composition, source, volume of the unit cell [Å³]
"Au3Cu (cP4, Pm-3m, Z = 1)", measured, 63
"IrSb3 (skutterudite, Im-3, Z = 8, 298 K)", measured, 792
"Hf2Rh (Ti2Ni type, Fd-3m, Z = 32)", measured, 1870
"PrOCl (PbFCl type, P4/nmm, Z = 2)", measured, 112
"MoF3 (VF3 type, R-3c, hexagonal axes, Z = 6)", measured, 338
"K2NiO2 (I4/mmm, Z = 2)", measured, 201
"TlBa2CaCu2O7 (P4/mmm, 13 atoms per cell)", measured, 186
"GdC2 (I4/mmm, 6 atoms per cell, diffraction)", measured, 87
"ZnCO3 (smithsonite, R-3c, hexagonal axes, 30 atoms per cell)", measured, 282
"PH8C2N5O3 (P21/c, 76 atoms per cell, 120 K, diffraction)", measured, 721
"YCoGa5 (HoCoGa5-type tetragonal, P4/mmm, Z = 1, single crystal, 296 K, single-crystal X-ray diffraction)", measured, 121
"BaThO3 (cubic, Pm-3m, Z = 1)", measured, 90